Simulation summary

NaAlSe₂ (I-42d) was studied in r²SCAN, of the electrons alone, at long wavelengths, where its refr. index equals 2.075 and its birefringence equals 0.003.
Within r²SCAN, of the electrons alone, at long wavelengths, Li₄(BH₄)(NH₂)₃ (I2₁3) is found to have a refr. index of 1.592 and a birefringence of 0.000.
Lu3CuSiS7 (P63) was studied in r²SCAN, of the electrons alone, at long wavelengths, where its refr. index equals 2.638 and its birefringence equals 0.048.
Within r²SCAN, of the electrons alone, at long wavelengths, Na₃LuF₆ (P2₁/c) is found to have a refr. index of 1.432 and a birefringence of 0.012.
Within r²SCAN, of the electrons alone, at long wavelengths, Ca₃Tb₂Si₃O₁₂ (Ia-3d) is found to have a refr. index of 1.793 and a birefringence of 0.000.
Within r²SCAN, of the electrons alone, at long wavelengths, CsVWO6 (P1) is found to have a refr. index of 2.227 and a birefringence of 0.109.
Within r²SCAN, of the electrons alone, at long wavelengths, Ba₂SmTaO₆ (C2/m) is found to have a refr. index of 2.076 and a birefringence of 0.015.
Sc₁₆O₂₁ (P-1) was studied in r²SCAN, of the electrons alone, at long wavelengths, where its refr. index equals 2.771 and its birefringence equals 0.653.
NbP₃O₁₀ (P2₁/c) was studied in r²SCAN, of the electrons alone, at long wavelengths, where its refr. index equals 1.599 and its birefringence equals 0.087.
Within r²SCAN, of the electrons alone, CsCu₂Br₃ (Cmcm) is found to have a refr. index of 1.874 and a birefringence of 0.089.
Within r²SCAN, of the electrons alone, at long wavelengths, gamma-Ag₃SI is found to have a refr. index of 2.717 and a birefringence of 0.011.
Within r²SCAN, of the electrons alone, at long wavelengths, LiYS2 (R-3m) is found to have a refr. index of 2.301 and a birefringence of 0.193.
Within PBEsol, of the electrons alone, at long wavelengths, Au₃TaTe₄ (P-43m) is found to have a refr. index of 3.269 and a birefringence of 0.000.
Li₂HfN₂ (P-3m1) was studied in r²SCAN, of the electrons alone, at long wavelengths, where its refr. index equals 2.536 and its birefringence equals 0.494.
Within r²SCAN, of the electrons alone, at long wavelengths, Cs₂PoSeS (Imm2) is found to have a refr. index of 2.441 and a birefringence of 1.049.
Experiment gives Ga2Se3 (F-43m) a refractive index of 2.7 (Wemple-DiDomenico fit to the index from reflectance below the gap). monoclinic Ga₂Se₃ was studied in r²SCAN, of the electrons alone, at long wavelengths, where its refr. index equals 2.634 and its birefringence equals 0.081.
When SrWO4 (I41/a) is measured, the refractive index is 1.8719 (at 589 nm, along c). Within r²SCAN, of the electrons alone, at long wavelengths, scheelite SrWO₄ (I4₁/a) is found to have a refr. index of 1.828 and a birefringence of 0.009.
Within r²SCAN, of the electrons alone, at long wavelengths, NaTaN₂ (R-3m) is found to have a refr. index of 2.784 and a birefringence of 1.105.
Within r²SCAN, of the electrons alone, at long wavelengths, LiCdGaF₆ (P312) is found to have a refr. index of 1.505 and a birefringence of 0.001.
Lu₃Al₂F₁₅ (P2/c) was studied in r²SCAN, of the electrons alone, at long wavelengths, where its refr. index equals 1.384 and its birefringence equals 0.012.
Within r²SCAN, of the electrons alone, RhAsS (P2₁3) is found to have a refr. index of 4.110 and a birefringence of 0.000.
Within r²SCAN, of the electrons alone, at long wavelengths, Ba₃Sc₂O₅S (P4/mmm) is found to have a refr. index of 2.110 and a birefringence of 0.017.
SrHf4(PO4)6 (R-3) was studied in r²SCAN, of the electrons alone, at long wavelengths, where its refr. index equals 1.671 and its birefringence equals 0.010.
TlReO₄ (P2₁3) was studied in r²SCAN, of the electrons alone, at long wavelengths, where its refr. index equals 1.816 and its birefringence equals 0.000.